{"formula": "Hf2NiZn", "sg": "#123", "xc": "DFT-r2SCAN", "E_form [eV atom⁻¹]": -0.28}
{"formula": "CsCl-type LuPd", "sg": "Pm-3m", "xc": "OFR2", "E_form [eV atom⁻¹]": -0.91}
{"formula": "La2O3 (lanthana)", "sg": "#167", "xc": "DFT-PBEsol", "E_form [eV atom⁻¹]": -3.41, "experiment": "La2O3 (P-3m1): formation enthalpy = -447.3 kcal/mol, or -3.879 eV/atom"}
{"formula": "La2MnPt9", "sg": "#123", "xc": "DFT-r2SCAN", "E_form [eV atom⁻¹]": -0.72}
{"formula": "As2Au2BaCa", "sg": "#164", "xc": "SCAN", "remark": "doubtful: it includes the strain energy of another functional's geometry", "E_form [eV atom⁻¹]": -1.10}
{"formula": "Sc3Sb2Se", "sg": "Immm", "xc": "optB88-vdW", "E_form [eV atom⁻¹]": -1.24}
{"formula": "Ag2SSe2Si", "sg": "#36", "xc": "DFT (LDA)", "E_form [eV atom⁻¹]": -0.27}
{"formula": "Th2NBiO", "sg": "P3m1", "xc": "DFT (LDA)", "E_form [eV atom⁻¹]": -2.23}
{"formula": "xenotime holmium phosphate", "xc": "revPBE+D3", "E_form [eV atom⁻¹]": -3.01, "experiment": "formation enthalpy = -1972 kJ/mol (powder, 298.15 K, oxide-melt solution calorimetry)"}
{"formula": "Mn4Co2Bi", "sg": "Cmcm", "xc": "DFT-r2SCAN", "E_form [eV atom⁻¹]": -0.06}
{"formula": "AlCuW", "sg": "#151", "xc": "AM05+SOC", "remark": "doubtful: it includes the strain energy of another functional's geometry", "E_form [eV atom⁻¹]": 0.23}
{"formula": "Li4Y2Zr3N7", "sg": "P-3m1", "xc": "DFT-r2SCAN", "E_form [eV atom⁻¹]": -1.55}